{"formula": "C10H7FN2O2", "sg": "No. 4", "xc": "r2SCAN+rVV10", "C 2p orbital occupancy per atom": 2.5, "carbon 2p band centre (filled states only, valence band top at zero) [eV]": -5.29, "H 1s orbital occupancy per atom": 0.6, "hydrogen 1s band centre (filled states only, valence band top at zero) [eV]": -6.56, "O 2p orbital occupancy per atom": 4.6, "oxygen 2p band centre (filled states only, valence band top at zero) [eV]": -3.66}
{"formula": "HgCd3Se4", "sg": "No. 215", "case": "point defect V(Se)^×, selenium chemical potential at its upper limit", "xc": "r2SCAN+rVV10", "formation energy of the unrelaxed defect [eV]": 2.86, "change in total magnetization [μB]": 0.0}
{"formula": "BaIn2O4", "sg": "No. 227", "case": "under 1.5 GPa", "experimental value": "BaIn2O4 (monoclinic, P21/c) at ambient pressure: band gap 2.8 eV (powder, diffuse reflectance)", "xc": "DFT-PBEsol", "calculated minimum direct energy gap [eV]": 1.931}
{"formula": "Sn3Ge4S3Te4", "sg": "No. 8", "case": "point defect S(Te)^× (site 3 of 4), calculated in a cell of 42 atoms", "xc": "rev-vdW-DF2", "calculated largest gap near E_F [eV]": 0.409, "calculated energy of the lowest unoccupied state relative to the highest occupied state [eV]": 0.409}